* LaNi2PO (Cmcm): PBEsol energy of formation -1.55 eV per atom
* La$_{5}$Si$_{3}$O$_{13}$ (P6$_{3}$/m): r²SCAN bulk over shear modulus 2.63, longitudinal sound speed 5.89 km/s, transverse sound speed 2.96 km/s, mean sound speed 3.32 km/s, Debye temperature 408 K, minimum lattice thermal conductivity 1.1 W/(m K)
* a-O$_{63.64}$Zr$_{18.18}$Al$_{18.18}$, N interstitial (N$_{\mathrm{i}}$), mean over sites: HSE06 (remark: this method failed its lab check; a learned potential made the glass) transition level above valence band (-2/-3) 2.76 eV, transition level below conduction band (-2/-3) 2.51 eV, transition level above valence band (+1/-1) 2.44 eV, transition level below conduction band (+1/-1) 2.83 eV, transition level above valence band (-1/-3) 3.12 eV, transition level below conduction band (-1/-3) 2.15 eV
* Ba$_{3}$Pd$_{4}$Ag$_{2}$ intermetallic (C2/m): r²SCAN interband ε2 (3 eV) 8.7, interband ε2 (5 eV) 5.0
* Sr$_{2}$PtZn intermetallic (P2$_{1}$/m): r²SCAN interband ε2 (3 eV) 5.7, interband ε2 (5 eV) 2.8
* Ca$_{4}$Se$_{3}$ (calcium selenide) (R$\bar{3}$m): r2SCAN, from the Fermi surface mean plasma frequency 1.03 eV
* In$_{0.6875}$Al$_{0.0625}$Ga$_{0.25}$As/In$_{0.625}$Al$_{0.125}$Ga$_{0.25}$As on a (001) InP substrate: HSE06 + SOC electron barrier from the first layer into the second 0.0794 eV, hole barrier from the first layer into the second 0.0512 eV, calculated first layer's gap 0.578 eV, calculated second layer's gap 0.709 eV
* Sc3Au2Zn (P4/mmm): r²SCAN absorption of a small sphere in water (400 to 700 nm) 23 μm²/μm³, absorption of a small sphere in water (700 to 1350 nm) 9.1 μm²/μm³
* NiPdPtAl intermetallic (Pmmm): r²SCAN field gradient Vzz (Ni) -1.19 ×10²¹ V/m², field gradient's asymmetry (Ni) 0.16, quadrupole coupling size (Ni) 4.65 MHz, highest NQR line (Ni) 2.34 MHz, field gradient Vzz (Pd) -6.90 ×10²¹ V/m², field gradient's asymmetry (Pd) 0.58
* WCl$_{6}$ (tungsten chloride) (P$\bar{3}$1m): r2SCAN+D3(BJ) density 3.707 g/cm³, mean distance to the nearest neighbour 2.291 Å, lattice constant a 6.051 Å, lattice constant c 5.602 Å, mean distance from the W site to its 6 nearest neighbours 2.291 Å [experimental value: WCl6 (hexagonal): density = 3.52 g/cm³ (given as specific gravity)]
* LaIrGa intermetallic (Pnma): r²SCAN colour CIELAB (L*) 78, colour CIELAB (a*) -2, colour CIELAB (b*) 3, colour CIELAB (C*) 4
* distorted 1T-NbTe$_{2}$: PET-OMat-S (machine-learned potential) volume 27.2 Å³ per atom [experimental value: volume = 26.20 Å³/atom (diffraction)]
* quartz (SiO$_{2}$) (P3$_{2}$21), Ge-Ge pair (Ge$_{\mathrm{Si}}$–Ge$_{\mathrm{Si}}$): HSE06 (remark: shallow levels aren't counted) highest stable charge 0 e
* TiTa2Fe8Al (P3m1): r²SCAN nearest neighbours (Fe–Fe) 2.37 Å, nearest neighbours (Fe–Al) 2.78 Å, nearest neighbours (Ta–Fe) 2.78 Å, nearest neighbours (Ti–Fe) 2.79 Å
* SnNb$_{3}$(PO$_{4}$)$_{6}$ (R3): r²SCAN electron mass (in the ab plane) 3.9 m_e, electron mass (along c) 4.4 m_e
* DyErAg$_{2}$O$_{4}$ (dysprosium erbium silver oxide) (P$\bar{3}$m1): r²SCAN nearest neighbours (Ag–O) 2.06 Å, nearest neighbours (Er–O) 2.25 Å, nearest neighbours (Dy–O) 2.27 Å